- silicon(IV) chloride in #15, at 3 gigapascals: rVV10 minimum optical phonon frequency ω_min at the Γ point (imaginary modes negative) 66.00 1/cm
- L10 FeCo in #123: MACE-MPA-0 (machine-learned potential) cell volume per atom 11.7 Å³/atom [measured: FeCo (Pm-3m): volume = 11.66 Å³/atom (diffraction)]
- Ti6Sn2P in #189: r²SCAN resistivity × MFP, worst axis 42.8 ×10⁻¹⁶ Ω m²
- GdAu in #63: r²SCAN bulk modulus 85 GPa
- Ba2Zn6Si3 in P-62m: r²SCAN CIE 1976 lightness 79, CIELAB a* (+ red, − green) 2, yellowness (b*) -4, C* (CIELAB color) 4
- CsMgPuS3 in #63: r2SCAN+rVV10 energy above the convex hull 41 meV/atom, cohesive energy (E_coh) 4.42 eV atom⁻¹, crystallographic density Dx 4.74 g cm⁻³, ΔHf (incl. SOC) -1.811 eV atom⁻¹
- Hg3MoSe2F6 in #2: HSE06 calculated energy band gap 1.71 eV
- Ac2Pt3GaSi4 in #115: r²SCAN ⟨q_Bader⟩(Ac) 1.75 e, ⟨q_Bader⟩(Pt) -1.64 e, ⟨q_Bader⟩(Ga) 0.01 e, ⟨q_Bader⟩(Si) 0.35 e
- ordered Mg0.2Zn0.8S in #156: r²SCAN fraction of the positive contribution to thermal expansion canceled by modes with negative Grüneisen parameters at 300 K (r2SCAN) 25 %, r2SCAN thermoelastic relaxation strength Δ at 300 K 3.65 parts per thousand
- MAX-phase V2GaC, -1% (0001) biaxial strain: HSE06 cell volume per atom 11.4 Å³/atom
- Ag3Sn2Si3P6 in #217: HSE06 + spin-orbit coupling undoped electrical conductivity over relaxation time at 300 K 0.00080 ×10¹⁸ per Ω m s, undoped electrical conductivity over relaxation time at 600 K 0.19 ×10¹⁸ per Ω m s, undoped electrical conductivity over relaxation time at 900 K 1.3 ×10¹⁸ per Ω m s
- RbTlCoBr4 in #11: r2SCAN+U+rVV10 hole mass along the b-axis 5.7 m0, effective hole mass along a direction 8° from the a axis 7.8 m0, mh* (8° from c*) 12 m0
- Mn3Fe2Ti(PO4)6 in #1: r2SCAN+U dE_g/dP 0.6 meV/GPa, calculated hydrostatic deformation potential of the gap (dE_g/dlnV) -0.08 eV, log-log slope of magnetic moment versus volume 0.18, bulk modulus (K) 131 GPa
- Fe2Ga3 in #164: MACE-MPA-0 (machine-learned potential) polycrystalline shear modulus in the Voigt-Reuss-Hill approximation 48.81 GPa, VRH-averaged elastic modulus E 127.2 GPa, C11 167.0 GPa, C12 93.12 GPa, C13 48.85 GPa, C33 256.8 GPa
- MgIr in #221, iridium-193 Mössbauer spectra: r²SCAN Ir isomer shift relative to Ir metal -0.19 mm/s, Mössbauer quadrupole splitting of iridium 0.00 mm/s
- Ru5Si3(100) grown on BaTiSi3O9(11-20): r2SCAN+rVV10 (remark: this method failed a lab check: work of separation) separation work 1.57 J m-2